DFT results

| Formula | Symmetry | System | Theory | Remark | Result | measured |
|---|---|---|---|---|---|---|
| Ta2Nb2AsP7 | P1 | - | PET-OMat-S (machine-learned potential) | - | compression modulus 135 GPa | - |
| Sr2YTaO6 | P21/c | - | HSE06 | - | theoretical bandgap energy 5.50 eV | optical gap 4.7 eV (at room temperature, from the onset of optical absorption) |
| BaAg2SnSe4 | I222, No. 23 | aluminum-on-tin substitution (AlSn), in the growth that favours it most | r2SCAN+rVV10 with HSE06 band edges | Its formation energy is below zero at every Fermi level, so either the crystal takes up this defect in bulk, or a competing phase that would limit it isn't listed | formation energy in the 0 charge state with the Fermi level at the valence band maximum -0.16 eV; formation energy in the -1 charge state with the Fermi level at the valence band maximum -0.13 eV | - |
| MgMn3CrO8 | Cm, No. 8 | - | r2SCAN+U and HSE06 | signs depend on the cell's orientation | piezoelectric modulus d31 -1.2 pC/N; piezoelectric modulus d32 -0.8 pC/N; piezoelectric modulus d33 0.7 pC/N; piezoelectric modulus d35 -0.2 pC/N | - |